Calculated properties

Crystal; Symmetry; System; Functional; Calculated band gap [eV]; lab value
tetragonal NiFe2O4 (nickel iron oxide); P4_122; -; DFT-HSE06; 3.0; -
zircon ScVO4; -; under biaxial strain of +1% in the (001) plane; DFT-HSE06; 4.3; unstrained ScVO4 (I41/amd): optical gap = 3.49 eV (77 K, lowest band of the luminescence excitation spectrum)
hexagonal RbCdCl3 (rubidium cadmium chloride); P6_3/mmc; under biaxial strain of +1.5% in the (10-10) plane; ωB97X; 9.6; -
rhombohedral Mg-Pt-Ga compound MgPt4Ga3; R-3m; at a pressure of 8 GPa; DFT-HSE06; 0.0; -